DFT results

r²SCAN gives Y3Ni6Ge2 (Im-3m) a modulus of rigidity of 68 GPa and a Young modulus of 173 GPa.
r²SCAN predicts that Ba2MgF6 (I4/mmm) has a modulus of rigidity of 37.3 GPa, a Young modulus of 94.5 GPa, a lateral contraction ratio ν of 0.27, a density ρ of 5.14 g/cm³, a bulk modulus of elasticity of 66.8 GPa and a universal anisotropy index A^U of 0.24.
r²SCAN predicts that Cd2In3GaGe2N8 (P1) has a modulus of rigidity of 70 GPa and a Young modulus of 184 GPa.
r²SCAN predicts that CaTiPt (P4/nmm) has a modulus of rigidity of 29.4 GPa, a Young modulus of 78.1 GPa, a lateral contraction ratio ν of 0.33, a density ρ of 6.91 g/cm³, a bulk modulus of elasticity of 73.8 GPa and a universal anisotropy index A^U of 0.20.
r2SCAN+U predicts that MnFeP4O12 (C2/c) has a modulus of rigidity of 32.4 GPa, a Young modulus of 82.8 GPa, a lateral contraction ratio ν of 0.28, a density ρ of 3.18 g/cm³, a bulk modulus of elasticity of 60.0 GPa and a universal anisotropy index A^U of 1.1.
r²SCAN gives LaMg5 (P6/mmm) a modulus of rigidity of 26.8 GPa, a Young modulus of 65.3 GPa, a lateral contraction ratio ν of 0.22, a density ρ of 2.74 g/cm³, a bulk modulus of elasticity of 38.7 GPa and a universal anisotropy index A^U of 0.18.
r²SCAN predicts that Hf6MnSb2 (P-62m) has a modulus of rigidity of 64.8 GPa, a Young modulus of 165 GPa, a lateral contraction ratio ν of 0.27, a density ρ of 12.1 g/cm³, a bulk modulus of elasticity of 117 GPa and a universal anisotropy index A^U of 0.44.
r²SCAN gives Rh3ZnGa2 (P4/mmm) a modulus of rigidity of 93.7 GPa, a Young modulus of 245 GPa, a lateral contraction ratio ν of 0.30, a density ρ of 10.6 g/cm³, a bulk modulus of elasticity of 208 GPa and a universal anisotropy index A^U of 0.05.
r²SCAN gives ZrTiCS (P63mc) a modulus of rigidity of 125 GPa, a Young modulus of 304 GPa, a lateral contraction ratio ν of 0.21, a density ρ of 5.43 g/cm³, a bulk modulus of elasticity of 177 GPa and a universal anisotropy index A^U of 0.10.
r²SCAN gives Zr3GeO8 (I-42m) a modulus of rigidity of 64.1 GPa and a Young modulus of 175 GPa.
r²SCAN predicts that AlV6N7 (R-3m) has a modulus of rigidity of 261.3 GPa and a Young modulus of 624 GPa.
r²SCAN predicts that BaReOs3Si4 (P1) has a modulus of rigidity of 58 GPa and a Young modulus of 152 GPa.
r²SCAN gives Lu2Hf2O7 (C2/m) a modulus of rigidity of 29.5 GPa, a Young modulus of 81.6 GPa, a lateral contraction ratio ν of 0.39, a density ρ of 7.92 g/cm³, a bulk modulus of elasticity of 106 GPa and a universal anisotropy index A^U of 9.6. In the lab, Lu2Hf2O7 (defect-fluorite, Fm-3m) shows a density of 9.95 g/cm³.
r²SCAN predicts that Y4Pd3Al (Pmm2) has a modulus of rigidity of 24.7 GPa, a Young modulus of 67.3 GPa, a lateral contraction ratio ν of 0.36, a density ρ of 6.33 g/cm³, a bulk modulus of elasticity of 79.9 GPa and a universal anisotropy index A^U of 0.78.
r2SCAN+rVV10 gives Pb4MgSe5 (C2/m) a modulus of rigidity of 29 GPa and a Young modulus of 74 GPa.
r²SCAN predicts that Y4Zn5Ge6 (Cmc21) has a modulus of rigidity of 57.4 GPa, a Young modulus of 140 GPa, a lateral contraction ratio ν of 0.22, a density ρ of 6.23 g/cm³, a bulk modulus of elasticity of 82.5 GPa and a universal anisotropy index A^U of 0.12.
r²SCAN predicts that TmMgGa (P-62m) has a modulus of rigidity of 57 GPa and a Young modulus of 134 GPa.
r²SCAN predicts that Rh4Sn3As (Pm) has a modulus of rigidity of 47.1 GPa, a Young modulus of 127 GPa, a lateral contraction ratio ν of 0.35, a density ρ of 9.81 g/cm³, a bulk modulus of elasticity of 133 GPa and a universal anisotropy index A^U of 2.7.
r²SCAN predicts that BeB2C2 (Pmmn) has a modulus of rigidity of 163 GPa, a Young modulus of 386 GPa, a lateral contraction ratio ν of 0.18, a density ρ of 2.33 g/cm³, a bulk modulus of elasticity of 173 GPa and a universal anisotropy index A^U of 3.8.
r²SCAN predicts that MnAgZn6 (P4/mmm) has a modulus of rigidity of 33.5 GPa, a Young modulus of 90.2 GPa, a lateral contraction ratio ν of 0.35, a density ρ of 8.02 g/cm³, a bulk modulus of elasticity of 98.5 GPa and a universal anisotropy index A^U of 3.4.
r²SCAN predicts that Ba2Sr2Au3 (I213) has a modulus of rigidity of 9.2 GPa, a Young modulus of 24.9 GPa, a lateral contraction ratio ν of 0.35, a density ρ of 7.21 g/cm³, a bulk modulus of elasticity of 28.4 GPa and a universal anisotropy index A^U of 1.6.
r²SCAN predicts that La2MgPt3Al4 (P-4m2) has a modulus of rigidity of 30.5 GPa, a Young modulus of 83.4 GPa, a lateral contraction ratio ν of 0.37, a density ρ of 8.16 g/cm³, a bulk modulus of elasticity of 105 GPa and a universal anisotropy index A^U of 0.63.
r²SCAN predicts that FeGe (C2/m) has a modulus of rigidity of 67.1 GPa, a Young modulus of 167 GPa, a lateral contraction ratio ν of 0.25, a density ρ of 7.52 g/cm³, a bulk modulus of elasticity of 108 GPa and a universal anisotropy index A^U of 0.26. Experiment gives FeGe (cubic B20, P213) a bulk modulus of 135 GPa (230 K, high-pressure synchrotron powder diffraction).
r²SCAN predicts that TiAuSn (P63mc) has a modulus of rigidity of 32.7 GPa, a Young modulus of 87.2 GPa, a lateral contraction ratio ν of 0.34, a density ρ of 10.2 g/cm³, a bulk modulus of elasticity of 72.3 GPa and a universal anisotropy index A^U of 0.89.
r²SCAN predicts that LaRuRhP2 (I-4m2) has a modulus of rigidity of 54.4 GPa, a Young modulus of 143 GPa, a lateral contraction ratio ν of 0.32, a density ρ of 7.51 g/cm³, a bulk modulus of elasticity of 121 GPa and a universal anisotropy index A^U of 2.8.
r²SCAN gives PrIrGe (Pnma) a modulus of rigidity of 50.3 GPa, a Young modulus of 132 GPa, a lateral contraction ratio ν of 0.31, a density ρ of 11.1 g/cm³, a bulk modulus of elasticity of 115 GPa and a universal anisotropy index A^U of 1.3.
r2SCAN+rVV10 gives CrCd4Zn3Sn8Sb16 (I-4) a modulus of rigidity of 18 GPa and a Young modulus of 47 GPa.
r²SCAN predicts that Sr3Ag2Zn4 (C2/m) has a modulus of rigidity of 13.4 GPa, a Young modulus of 36.2 GPa, a lateral contraction ratio ν of 0.35, a density ρ of 5.31 g/cm³, a bulk modulus of elasticity of 37.1 GPa and a universal anisotropy index A^U of 0.41.
r²SCAN predicts that ErFe6Ga6 (Immm) has a modulus of rigidity of 73 GPa and a Young modulus of 184 GPa.
r²SCAN gives Ba2Lu2O5 (P4/mmm) a modulus of rigidity of 31.8 GPa, a Young modulus of 86.6 GPa, a lateral contraction ratio ν of 0.36, a density ρ of 7.57 g/cm³, a bulk modulus of elasticity of 102 GPa and a universal anisotropy index A^U of 7.3.
r²SCAN predicts that Sc6Ni16Si7 (Fm-3m) has a modulus of rigidity of 92 GPa and a Young modulus of 235 GPa.
r2SCAN+rVV10 gives Ba2SeF2 (Fddd) a modulus of rigidity of 18.6 GPa, a Young modulus of 49.6 GPa, a lateral contraction ratio ν of 0.33, a density ρ of 5.02 g/cm³, a bulk modulus of elasticity of 48.7 GPa and a universal anisotropy index A^U of 1.0.